| Formula | Space group | Case | Method | Remark | Result | experimental value |
|---|---|---|---|---|---|---|
| ScInSi2Te6 | #146 | - | r2SCAN | - | lightest principal electron mass 0.32 m_0; electron effective mass for density of states calculations 2.27 m_0; energy of the next band above the CBM at the same k-point, relative to the CBM 0.54 eV; closest approach in energy of the next band to the lowest conduction band in the vicinity of the CBM 0.47 eV; lowest hole effective mass in any crystal direction 0.91 m_0; effective hole mass mh* along the direction of largest mass 4.00 m_0 | - |
| RuIrCuAl | #99 | - | PBEsol | - | directionally averaged resistivity–mean free path product 9.513 10⁻¹⁶ Ω m²; ρ0λ within the basal plane 7.458 10⁻¹⁶ Ω m²; ρλ along the c-axis 21.20 10⁻¹⁶ Ω m²; Voigt-Reuss-Hill Poisson ratio ν_VRH 0.311; polycrystalline longitudinal sound velocity 5.467 km/s; polycrystalline shear wave velocity 2.861 km/s | - |
| TlPb3F9 | #148 | - | r²SCAN+rVV10 | - | average volume per atom 15.7 Å^3/atom | - |
| Sr2Fe2O5 | #69 | - | r²SCAN+U | - | net magnetization 0.00 Bohr magnetons per atom | - |
| ZnO (zinc oxide) | - | at 5 GPa | PBEsol | - | minimum optical phonon frequency ω_min at the Γ point (imaginary modes negative) 87.37 cm^-1; average κL at 300 K 44.44 W/(m·K); phonon thermal conductivity κph in the plane normal to c at 300 K 41.06 W/(m·K); c-axis κ_lat at 300 K 51.18 W/(m·K); orientation-averaged phonon thermal conductivity at 300 K for isotopically pure material 50.03 W/(m·K) | ZnO (P63mc) at ambient pressure: thermal conductivity = 60 W/(m K) (300 K), thermal conductivity = 54 W/(m K) (single crystal, along c, 300 K); ZnO (wurtzite, P63mc) at ambient pressure: thermal conductivity = 60 W/(m K) (in the basal plane) |
| Li2VBiO6 | R3 | - | PET-OMAD-S+D3(BJ) (machine-learned potential) | without LO-TO splitting | highest optical phonon frequency at Γ 751 cm^-1 | - |
| Li7Ag5Se6 | P-4m2 | - | HSE06 | - | calculated smallest direct band-gap energy Eg,dir 1.83 eV | - |
| HgIBr (mercury(II) bromide iodide) | #36 | - | r²SCAN+D4 | - | density 6.07 g/cm3; ΔE vs. competing phases 5 meV per atom | - |
| Li2NiAs | P4/nmm | - | r2SCAN | - | density 4.89 g/cm3; ΔE vs. competing phases 144 meV per atom; E_coh 3.15 eV per atom; total DOS at the Fermi energy 0.43 per eV per atom | - |
| Y5Ni4 | Immm | - | r2SCAN | - | elastic shear modulus 20 GPa; Young modulus 55 GPa | - |
| KLiTe | #129 | +3% biaxial strain in the (001) plane, other dimensions held | PBEsol | - | static εr 9.5 | - |
| BaMg2HgCd | #107 | - | r2SCAN | - | average volume per atom 28.8 Å^3/atom | - |
| TbBi2O4I | P4/mmm | - | r²SCAN+rVV10 | - | ΔEf -2.16 eV per atom | - |
| K2PtC2 | #164 | - | PBEsol | without LO-TO splitting | highest optical phonon frequency at Γ 1795 cm^-1 | highest zone-centre phonon = 1840 cm⁻¹ (powder, Raman) |
| Ga2AlP3 | I-4m2 | - | PET-OMat-S (machine-learned potential) | - | minimum optical phonon frequency ω_min at the Γ point (imaginary modes negative) 96.33 cm^-1; average κL at 300 K 41.13 W/(m·K); phonon thermal conductivity κph in the plane normal to c at 300 K 44.88 W/(m·K); orientation-averaged phonon thermal conductivity at 300 K for isotopically pure material 42.28 W/(m·K) | - |
| AlAs (aluminum arsenide) | - | -0.8% biaxial strain in the (111) plane | PBEsol | - | minimum optical phonon frequency ω_min at the Γ point (imaginary modes negative) 357.6 cm^-1; average κL at 300 K 73.72 W/(m·K); phonon thermal conductivity κph in the plane normal to c at 300 K 72.98 W/(m·K); c-axis κ_lat at 300 K 75.19 W/(m·K); orientation-averaged phonon thermal conductivity at 300 K for isotopically pure material 73.72 W/(m·K) | unstrained AlAs (F-43m): thermal conductivity = 91 W/(m K) (300 K, handbook value); unstrained AlAs (sphalerite, F-43m): thermal conductivity = 84 W/(m K) (300 K) |